According to MACE-MPA-0 (machine-learned potential), SrCd4 (I4/mmm) has a lowest ω_opt(Γ) (< 0 if imaginary) of 47.90 cm^-1.
According to r²SCAN, α-Ti (P63/mmc) has a lowest ω_opt(Γ) (< 0 if imaginary) of 149.4 cm^-1.
At the GGA-PBEsol level, Au2S (Pn-3m) (at 1 GPa) shows a lowest ω_opt(Γ) (< 0 if imaginary) of 14.19 cm^-1.
At the GGA-PBEsol level, TiTa2NbGe4 (I-4m2) shows a lowest ω_opt(Γ) (< 0 if imaginary) of 21.91 cm^-1.
According to rev-vdW-DF2, silicon carbide (P-6m2) (-1% equibiaxial strain in (0001)) has a lowest ω_opt(Γ) (< 0 if imaginary) of 66.45 cm^-1.
At the GGA-PBEsol level, hcp magnesium (P63/mmc) (+1% equibiaxial strain in (0001)) shows a lowest ω_opt(Γ) (< 0 if imaginary) of 129.2 cm^-1, a phonon-limited in-plane resistivity ρ_ab at 300 K of 4.136 μΩ-cm, a c-axis ρ_e-ph at 300 K of 3.696 μΩ-cm, an electron-phonon interaction constant lambda of 0.252 and a mean free path of electrons at 300 K of 25.20 nm. When unstrained Mg (P63/mmc) is measured, the resistivity is 3.94 μΩ cm (single crystal, along c, 300 K). When unstrained Mg (hcp, P63/mmc) is measured, the resistivity is 4.48 μΩ cm (in the basal plane, 298 K) and the electron–phonon coupling constant is 0.29 (tunnelling, proximity tunnel effect).
At the PET-OMat-S (machine-learned potential) level, zinc-blende AlP (F-43m) (-0.8% biaxial strain in the (001) plane) shows a lowest ω_opt(Γ) (< 0 if imaginary) of 431.0 cm^-1.
According to r²SCAN, TiMo3 (P4/mmm) has a lowest ω_opt(Γ) (< 0 if imaginary) of 147.2 cm^-1, a phonon-limited in-plane resistivity ρ_ab at 300 K of 6.949 μΩ-cm, a c-axis ρ_e-ph at 300 K of 8.684 μΩ-cm, an electron-phonon interaction constant lambda of 0.347 and a mean free path of electrons at 300 K of 10.30 nm.
According to GGA-PBEsol, PbSb2O6-type calcium metaantimonate (P-31m) has a lowest ω_opt(Γ) (< 0 if imaginary) of 136.6 cm^-1, a directionally averaged lattice thermal conductivity κ_L at 300 K of 10.84 W/m·K, a κ_lat ⊥ c at 300 K of 13.77 W/m·K, a lattice thermal conductivity in the c direction at 300 K of 4.978 W/m·K and an average κ_L at 300 K (isotopically pure) of 10.95 W/m·K.
At the DFT-LDA level, titanium monosulfide (P-6m2) shows a lowest ω_opt(Γ) (< 0 if imaginary) of 357.0 cm^-1.
At the PET-OMAD-S (machine-learned potential) level, TiWRuCu (P4mm) shows a lowest ω_opt(Γ) (< 0 if imaginary) of 159.7 cm^-1.
At the PET-OMAD-S (machine-learned potential) level, hcp rhenium (-1.2% equibiaxial strain in (0001)) shows a lowest ω_opt(Γ) (< 0 if imaginary) of 119.8 cm^-1.
At the GGA-PBEsol level, KO3Br (R3m) (+1.2% equibiaxial strain in (0001)) shows a lowest ω_opt(Γ) (< 0 if imaginary) of 94.88 cm^-1.
According to DFT-LDA, Ge3Si3N8 (Imm2) (+1.5% equibiaxial strain in (001)) has a lowest ω_opt(Γ) (< 0 if imaginary) of 180.6 cm^-1, a mean high-frequency relative permittivity of 6.012 and a directionally averaged long-wavelength refractive index of 2.452.
According to GGA-PBE, HfZrCN (P4/mmm) has a lowest ω_opt(Γ) (< 0 if imaginary) of 180.7 cm^-1.
According to vdW-DF-cx, NiAs-type SnCu (P = 2 GPa) has a lowest ω_opt(Γ) (< 0 if imaginary) of 117.8 cm^-1.
According to r2SCAN+rVV10, SnSiO4 (Cmmm) (P = 8 GPa) has a lowest ω_opt(Γ) (< 0 if imaginary) of 122.0 cm^-1.
According to GGA-PBEsol, Ti2NbCN2 (I4/mmm) has a lowest ω_opt(Γ) (< 0 if imaginary) of 209.0 cm^-1, a phonon-limited in-plane resistivity ρ_ab at 300 K of 14.64 μΩ-cm, a c-axis ρ_e-ph at 300 K of 29.57 μΩ-cm, an electron-phonon interaction constant lambda of 0.583 and a mean free path of electrons at 300 K of 5.040 nm.
According to Stillinger-Weber (force field), Zn3SSe2 (I-4m2) has a lowest ω_opt(Γ) (< 0 if imaginary) of 94.75 cm^-1.
At the GGA-PBEsol level, CuZn (Fd-3m) shows a lowest ω_opt(Γ) (< 0 if imaginary) of 153.2 cm^-1.
According to GGA-PBEsol, marcasite FeS2 (Pnnm) has a lowest ω_opt(Γ) (< 0 if imaginary) of 209.0 cm^-1, a directionally averaged lattice thermal conductivity κ_L at 300 K of 69.24 W/m·K and an average κ_L at 300 K (isotopically pure) of 75.41 W/m·K. Experimentally, FeS2 (Pa-3) has a thermal conductivity of 48 W/(m K) (300 K, steady-state longitudinal heat flow).
At the PET-MAD-S 1.6 (machine-learned potential) level, AlB2-type molybdenum diboride shows a lowest ω_opt(Γ) (< 0 if imaginary) of 312.8 cm^-1.
At the PET-MAD-S 1.6 (machine-learned potential) level, Hf3CN2 (P-3m1) shows a lowest ω_opt(Γ) (< 0 if imaginary) of 95.18 cm^-1.
According to DFT-LDA, SnSi5 (I-4m2) has a lowest ω_opt(Γ) (< 0 if imaginary) of 78.77 cm^-1.